DFT results

According to r²SCAN+rVV10, C19H15N3OS (space group P21, monoclinic) has a nearest neighbours (C–H) of 1.08 Å, a nearest neighbours (C–N) of 1.17 Å, a nearest neighbours (C–O) of 1.23 Å, a nearest neighbours (C–C) of 1.35 Å and a nearest neighbours (C–S) of 1.74 Å.

According to r²SCAN+rVV10, pyrochlore Gd2Ti2O7 (100) with a rhombohedral MgPdF6 (01-12) overlayer has a work of separation of 1.04 J/m², a shortest distance across of 1.94 Å and an interface dipole of 1.13 eV.

According to r²SCAN, double hexagonal close-packed La has a states at the Fermi level per eV per atom of its element (La 5d) of 1.30 and a states at the Fermi level per eV per atom of its element (La 4f) of 0.15.

According to r²SCAN+U, BaCo2Sn2O7 (space group C2/m, monoclinic) has a mean Bader basin volume (Ba) of 22.2 Å³, a mean Bader basin volume (Co) of 9.0 Å³, a mean Bader basin volume (Sn) of 9.5 Å³ and a mean Bader basin volume (O) of 12.8 Å³.

According to r²SCAN+rVV10, (S8)3(AsBr3) (space group R3m, rhombohedral) has an electrons per atom (filled shells, As 4s) of 1.9, a band centre from the valence band top (filled shells, As 4s) of -10.51 eV, an electrons per atom (filled shells, As 4p) of 2.5, an electrons per atom (filled shells, S 3p) of 4.1, an electrons per atom (filled shells, Br 4p) of 5.2 and a band centre from the valence band top (filled shells, Br 4p) of -2.54 eV.

According to r²SCAN+rVV10, CsTlBr3 (space group Fm-3m, cubic) has an energy of formation of -1.3 eV/atom.

At the DFT-LDA level, Co7Ni3 (space group C2/m) shows a net moment of 1.3 μB/atom.

At the r²SCAN level, Ti2Rh (space group I4/mmm) shows a lattice constant a of 3.050 Å, a lattice constant c of 9.808 Å, a density of 7.232 g/cm³, a mean distance to the nearest neighbour of 2.676 Å, a shortest distance from Ti to its first shell of neighbours of 2.676 Å and a longest distance from Ti to its first shell of neighbours of 3.319 Å. When Ti2Rh (I4/mmm) is measured, a = 3.078, c = 9.882 Å (MoSi2 type). When Ti2Rh (phase not stated) is measured, the density is 6.76 g/cm³.

According to r²SCAN+rVV10, P-3m1 La2O2Se(0001) on P63/mmc MoS2(0001) has a work of separation of 0.414 J/m², a shortest distance across of 3.01 Å and an interface dipole of -0.343 eV.

According to r²SCAN+U+rVV10, NaTi2Cl7 (space group P21/m, monoclinic) has an energy above hull of 48 meV/atom and a density of 2.40 g/cm³.

According to r²SCAN + SOC, Cs2TlCd2F7 (space group I4/mmm, tetragonal) has a valence spin splitting of 0.00 meV, a valence spin splitting coefficient α of 0.00 eV Å, a conduction spin splitting of 0.00 meV and a conduction spin splitting coefficient α of 0.00 eV Å.

According to LDA against the same mixture relaxed again, ordered Cs0.4K0.2Li0.4I (space group Pnma, orthorhombic) (compare: mixture) has an energy in LDA above the mixture of its competing phases of 22 meV per atom.

At the r²SCAN level, AlSiSe3 (space group R-3, rhombohedral) shows a volume of 24 Å³/atom.

At the r²SCAN level, Pd7AuAs2 (space group I4/mmm, tetragonal) shows a resistivity times mean free path along worst axis of 14.8 ×10⁻¹⁶ Ω m².

At the r²SCAN level, columbite CuNb2O6 shows a volume of 11 Å³/atom. As measured, it has a volume of 11.26 Å³/atom (diffraction).

According to r²SCAN+rVV10 with HSE06 band edges, a Se monovacancy (VSe) in ordered CuAlTe1.5Se0.5 (space group C2, monoclinic) (in the growth that favours it most) has a formation energy with Fermi level at valence band top (charge +2) of 2.52 eV, a formation energy with Fermi level at valence band top (charge +1) of 3.32 eV, a formation energy with Fermi level at valence band top (charge 0) of 2.38 eV, a formation energy with Fermi level at valence band top (charge -1) of 3.67 eV, a formation energy with Fermi level at valence band top (charge -2) of 5.34 eV and a formation energy with Fermi level at valence band top (charge -3) of 7.82 eV.

At the r²SCAN level, Na2Pd(NO3)4 (space group P21/c, monoclinic) shows an energy above hull of 0.0 meV/atom, a cohesive energy of 3.82 eV/atom and a density of 2.68 g/cm³.

At the r²SCAN+rVV10 level, K3PrHo2Te6 (space group C2/m) shows a mean electron mass of 0.49 m_e.

According to GGA-PBEsol, SrGa2P2 (space group R-3m) has a lowest optical phonon at the zone centre (negative if imaginary) of 83.78 cm⁻¹.

According to r²SCAN, InGaAlBAs4 (space group I-4, tetragonal) has a density of 5.054 g/cm³, a mean distance to the nearest neighbour of 2.274 Å, a lattice constant a of 5.568 Å, a lattice constant c of 11.07 Å and a mean distance from the As site to its first shell of neighbours of 2.130 Å.

According to r²SCAN, Sc3Hf2Co2 (space group C2/m) has a computed band gap of 0.0 eV.

According to mBEEF, ScNi2 (space group Fd-3m, cubic) has a volume of 13 Å³/atom. Experiment gives it a volume of 13.84 Å³/atom (diffraction).

At the r²SCAN level, the (110) surface of Sc2RuPd (space group P4/mmm) (9.1 Å film) shows a work function of 4.0 eV.

At the r²SCAN shifted to the HSE06 gap level, KCa4(BO3)3 (space group Ama2, orthorhombic) shows a refractive index at 589 nm (along a) of 1.71, a refractive index at 589 nm (along b) of 1.71 and a refractive index at 589 nm (along c) of 1.75.